DFT results

[r²SCAN+rVV10] monoclinic Cl6GdIn [No. 5]: μ_Gd = 6.95 μ_B
[r²SCAN+U] CsCoRu2O8 [R-3]: μ_Co = 2.49 μ_B, μ_Ru = -0.55 μ_B
[r²SCAN] hexagonal FGd3O12Se4 [No. 186]: μ_Gd = 6.89 μ_B
[r²SCAN] L21 AlCo2Nb: μ_Co = 1.20 μ_B, μ_Nb = -0.10 μ_B; vs experimental value: ordered moment 0.67 μB (for Co)
[r²SCAN] triclinic K2Ni2Se4U [No. 2]: μ_Ni = 0.96 μ_B, μ_U = -2.09 μ_B
[r²SCAN] cubic Ce6Mg23P [No. 225]: μ_Ce = 1.06 μ_B, μ_P = -0.04 μ_B
[r²SCAN] tetragonal Am3EuO16V4 [No. 115]: μ_Eu = 6.19 μ_B
[r²SCAN] Li2NpPuS4 [P2/m]: μ_Np = 3.61 μ_B, μ_Pu = 4.75 μ_B
[r²SCAN] FeCo3Ni8 [P-31m]: μ_Fe = 3.10 μ_B
[r²SCAN] hexagonal EuMgZn [No. 189]: μ_Eu = 6.94 μ_B, μ_Mg = 0.03 μ_B
[r²SCAN] tetragonal F8Na2Pu [No. 139]: μ_Pu = 1.99 μ_B, μ_F = -0.03 μ_B
[r²SCAN] NpCm2N4 [Pbam]: μ_Np = 1.21 μ_B, Cm local moment mCm = 6.36 μ_B
[r²SCAN] triclinic Pd13Pt2 [No. 2]: μ_Pt = 0.55 μ_B
[r²SCAN] ScCoAs [Pnma]: μ_Sc = -0.11 μ_B, μ_Co = 1.15 μ_B, μ_As = 0.05 μ_B
[r²SCAN] orthorhombic Al3Y2 [No. 43]: μ_Y = 0.03 μ_B
[r²SCAN+U] Ag2Ni2PtO6 [C2/m]: μ_Ag = -0.17 μ_B, μ_Ni = 1.45 μ_B, μ_Pt = -0.14 μ_B